Experiment gives FeSe2 (Pnnm) a heat capacity of 72.9 J/(mol K) (298 K) and a standard entropy of 20.76 cal/(mol K) (ferroselite, 298 K). GGA-PBEsol predicts that marcasite-type FeSe2 (Pnnm) has a lowest optical phonon at the zone centre (negative if imaginary) of 149.4 cm⁻¹, a mean linear thermal expansion coefficient at 300 K of 8.513 10⁻⁶/K, a mean Grüneisen parameter at 300 K of 1.513, a heat capacity at constant pressure at 300 K of 68.25 J/(mol K) and an entropy at 298.15 K of 76.59 J/(mol K). PET-OMAD-S (machine-learned potential) predicts that Al2AsP (P3m1) has a lowest optical phonon at the zone centre (negative if imaginary) of 79.56 cm⁻¹, a mean linear thermal expansion coefficient at 300 K of 4.090 10⁻⁶/K, a thermal expansion coefficient across the c axis at 300 K of 5.566 10⁻⁶/K, a thermal expansion coefficient along the c axis at 300 K of 1.137 10⁻⁶/K, a mean Grüneisen parameter at 300 K of 0.553 and a heat capacity at constant pressure at 300 K of 86.08 J/(mol K). When PtS (P42/mmc) is measured, the heat capacity is 43.4 J/(mol K) (298.15 K, evaluated table of thermochemical data). GGA-PBEsol gives PtS (P42/mmc) a lowest optical phonon at the zone centre (negative if imaginary) of 107.6 cm⁻¹, a mean linear thermal expansion coefficient at 300 K of 3.387 10⁻⁶/K, a thermal expansion coefficient across the c axis at 300 K of 2.494 10⁻⁶/K, a thermal expansion coefficient along the c axis at 300 K of 5.172 10⁻⁶/K, a mean Grüneisen parameter at 300 K of 0.720 and a heat capacity at constant pressure at 300 K of 43.16 J/(mol K). PET-OMAD-S (machine-learned potential) predicts that Ag2 Mg1 Sc1 (Fm3̄m) has a lowest optical phonon at the zone centre (negative if imaginary) of 84.95 cm⁻¹, a mean linear thermal expansion coefficient at 300 K of 18.57 10⁻⁶/K, a mean Grüneisen parameter at 300 K of 1.975, a heat capacity at constant pressure at 300 K of 98.20 J/(mol K) and an entropy at 298.15 K of 153.28 J/(mol K).